Computed values

hexagonal La$_{2}$O$_{3}$ was studied in PBEsol+D3(BJ), where its average volume per atom equals 15.5 Å³/atom. Experiment gives La2O3 (Ia-3) a volume of 18.62 Å³/atom (diffraction).
Zn$_{2}$LaSi$_{2}$ in P4/mmm, No. 123 was studied in MS2 (remark: doubtful: it includes the strain energy of another functional's geometry), where its ΔH$_{f}$ equals -0.33 eV atom⁻¹.
Within PET-OMat-S (machine-learned potential), IrNiCu2 in C2/m (-1% biaxial strain in the (100) plane) is found to have an average volume per atom of 12.2 Å³/atom.
RbInO$_{2}$ in R-3m, No. 166 (uniaxially strained by +1.5% along [0001]) was studied in hybrid DFT (HSE06), where its calculated lowest direct bandgap equals 3.708 eV.
Within r2SCAN+rVV10, SrLa$_{4}$Bi$_{5}$ in Immm, No. 71 is found to have a g(E$_{F}$) of 0.46 per eV per atom.
Within DFT (LDA), La$_{2}$CoSn in R3m, No. 160 (+1.6% (11-20) biaxial strain, out-of-plane dimension fixed) is found to have a N(E) within ~0.2 eV of E$_{F}$ of 0.945 states/eV per atom, an average Fermi velocity of 2.314 10⁵ m/s, an energy difference ΔE with respect to the unstrained lattice of 3.669 meV atom⁻¹ and an avg. in-plane stress (+ = tension) of 1.328 GPa.
Within DFT (r2SCAN), La$_{2}$AuZn$_{4}$Ge$_{3}$ in P-4m2, No. 115 is found to have a g(E$_{F}$) of 0.19 per eV per atom.
Sn$_{3}$SbF$_{9}$ in Pbcm, No. 57 was studied in DFT (r2SCAN), where its ΔH$_{f}$ equals -2.43 eV atom⁻¹.